Computed values

Compound	Space group	Theory	Result	observed
PdCoTl2F6	P4/mmm, no. 123	r²SCAN+U fit to orders	paramagnetic Curie temperature θp by total-energy mapping of magnetic orders -443 K; mean-field Néel temperature T_N from energy mapping 1040 K	-
LiZnP	F-43m	LDA	average volume per atom 14.7 Å^3/atom	volume = 16.08 Å³/atom (diffraction)
ZnMnBaAs2	I-4m2, no. 119	r2SCAN	net magnetic moment μ 0.00 μB per atom	-
ZnLi2SiSe4	Pna2_1, no. 33	HSEsol	average volume per atom 22.2 Å^3/atom	-